Within r2SCAN, the (1 0 0) surface of half-Heusler TmNiBi (Ni termination above TmBi, from the bulk band edges) (remark: 4f levels left out) is found to have a surface ionization energy of 3.6 eV.

Within HSE06, the (1 0 2) surface of monoclinic dibarium trisilicate in P2_1, No. 4 (2 Ba termination above 2 O and 2 O, from the bulk band edges) is found to have a surface ionization energy of 5.1 eV.

The (0001) surface of rhombohedral holmium oxide fluoride (F termination above Ho, from the bulk band edges) was studied in HSE06 (remark: 4f levels left out), where its surface ionization energy equals 7.6 eV.

Within GAM, the (010) surface of Yb2OS2 in P21/c (10.0 Å film) (remark: 4f levels left out) is found to have a surface ionization energy of 5.8 eV.

Within HSE06, the (0 0 1) surface of monoclinic CsAuSe2S in C2/c, No. 15 (14.1 Å thick film) is found to have a surface ionization energy of 5.4 eV.

The (010) surface of Ge2SeS in Pmc21 (ending in Ge over S, from the bulk band edges) was studied in r2SCAN+rVV10, where its surface ionization energy equals 4.9 eV. In experiments on Ge2SeS (alloy, Pnma), the surface ionisation energy is 5.6 eV (XPS).

A nanosheet of hexagonal zirconium(IV) selenide in P-6m2, No. 187 (5 layers thick) was studied in LDA, where its surface ionization energy equals 5.9 eV. Experiment gives ZrSe2 (P-3m1) a surface ionisation energy of 6.12 eV (single crystal, (001) face, photoemission).

Within HSE06, the (0001) surface of rhombohedral Ba3Al3P5 in R-3c, No. 167 (3 Ba termination above 3 P, from the bulk band edges) is found to have a surface ionization energy of 3.3 eV.

The (11-20) surface of rhombohedral CdIn4P4Se in R3m, No. 160 (8.4 Å thick film) was studied in mBEEF, where its surface ionization energy equals 5.7 eV.

The (1 0 0) surface of cubic LuCo3Cr4O12 in Im-3, No. 204 was studied in r2SCAN, where its surface ionization energy equals 4.8 eV.

The (010) surface of Sr2Ag(AsO4)2 in C2/m (ending in half a plane of O over Sr2AgAs2O4, from the bulk band edges) was studied in HSE06, where its surface ionization energy equals 7.9 eV.

Within r2SCAN+U, the (0 1 0) surface of monoclinic MnFeV4O12 in C2, No. 5 (2 O termination above FeV2, from the bulk band edges) is found to have a surface ionization energy of 7.0 eV.

The (0 1 0) surface of monoclinic SrScCuTe3 in P2_1/m, No. 11 (10.5 Å thick film) was studied in LDA, where its surface ionization energy equals 4.8 eV.